DFT results

| compound | symmetry | case | theory | remark | volume per atom [Å³/atom] | observed |
|---|---|---|---|---|---|---|
| C16H16N2 | P21/c | - | r2SCAN+rVV10 | - | 9.3 | - |
| lanthanum tin oxide (La₃SnO) | Pm3̄m, #221 | - | DFT-PBEsol | - | 24.9 | - |
| rubidium niobium oxide (Rb₃NbO₈) | I4̄2m, #121 | - | MACE-MPA-0 (machine-learned potential) | - | 17.7 | - |
| Cd2InSbTe2 | Imm2 | - | r2SCAN+rVV10 | - | 34.7 | - |
| indium nickel bismuth antimonide (In₄Ni₄Bi₃Sb) | P4̄3m, #215 | - | SOGGA | - | 20.6 | - |
| Y2ScN3 | Immm | - | PET-OMat-S+D3(BJ) (machine-learned potential) | - | 13.4 | - |
| nickel titanium vanadium sulfide (NiTiVS₄) | Imma, #74 | - | DFT-r2SCAN | - | 17.1 | - |
| C₁₀H₈BrN₃O₂ | P1̄, #2 | - | r2SCAN+rVV10 | - | 10.2 | volume = 10.80 Å³/atom (100 K, diffraction) |
| intermetallic Ta₂CrMo₂Fe | C2/m, #12 | - | DFT-r2SCAN | doubtful | 15.4 | - |
| C₄H₄O₂ | P2₁, #4 | - | HSE06+D3 | doubtful: two programs disagree under rVV10 | 10.2 | volume = 10.77 Å³/atom (262 K, diffraction) |
| intermetallic WSn | P6/mmm, #191 | - | DFT-r2SCAN | - | 21.3 | - |
| Ge5SSe2Te2 | R-3m | at 3 GPa | SOGGA11 | - | 21.1 | - |
| intermetallic Sc₂RuIn | P4/mmm, #123 | - | DFT-r2SCAN | - | 19.4 | volume = 19.23 Å³/atom (293 K, diffraction) |
| CuAl2-type CuIn₂ | I4/mcm, #140 | - | SevenNet-0 (machine-learned potential) | - | 20.4 | - |
| rubidium chromium oxide (RbCr₃O₈) | C2/m, #12 | - | r2SCAN+U | - | 15.6 | - |
| CdC2O4·3H2O | P-1 | - | r2SCAN+rVV10 | - | 9.3 | volume = 9.67 Å³/atom (100 K, diffraction) |
| FeRh4Si2 | R-3m | - | DFT-r2SCAN | - | 13.6 | - |
| intermetallic Ba₃PdSn₃ | C2/m, #12 | - | DFT-r2SCAN | - | 35.1 | - |
| Ag15BiAl16Se24S8 | P1 | - | r2SCANh | - | 23.9 | - |
| ZrCu₂GeO₆ | P1̄, #2 | - | DFT-r2SCAN | - | 10.7 | - |
| beta-cristobalite SiO2 | I-42d | - | WC | - | 15.3 | SiO2 (P3221): volume = 12.54 Å³/atom (diffraction) |
| potassium lithium scandium bromide (K₂LiScBr₆) | P4/mcc, #124 | - | DFT-r2SCAN | - | 29.9 | - |
| intermetallic InLa₂Zn₃Al₄ | P4̄m2, #115 | - | PET-MAD-S 1.6 (machine-learned potential) | - | 20.5 | - |
| C₃H₅N₃O₄S | P1̄, #2 | - | r2SCAN+rVV10 | - | 9.8 | volume = 10.46 Å³/atom (288 K, diffraction) |
| intermetallic Cu₆In | P6₃/m, #176 | - | DFT-r2SCAN | - | 12.8 | - |
| chalcanthite (CuSO₄·5H₂O) | - | - | r2SCAN+U+rVV10 | - | 8.3 | volume = 8.72 Å³/atom (diffraction) |
| Rb₄GeP₄S₁₂ | C2/c, #15 | - | r2SCAN+rVV10 | - | 26.8 | volume = 27.35 Å³/atom (293 K, diffraction) |
| lithium tin molybdenum fluoride (LiSnMoF₆) | P3̄1c, #163 | - | r2SCAN+U | - | 14.3 | - |
| intermetallic CoNi₃ | P6̄m2, #187 | (0001) plane strained biaxially by +1.5% | DFT-PBEsol | - | 10.6 | - |
| In4PBi3 | P-43m | - | PET-OMat-S (machine-learned potential) | - | 36.5 | - |
| sodium barium antimonide (NaBaSb) | P6̄2m, #189 | - | r2SCAN+rVV10 | - | 34.9 | - |
| NaKSe | Cmme | - | MACE-MPA-0 (machine-learned potential) | - | 35.3 | NaKSe (Pnma): volume = 28.00 Å³/atom (diffraction) |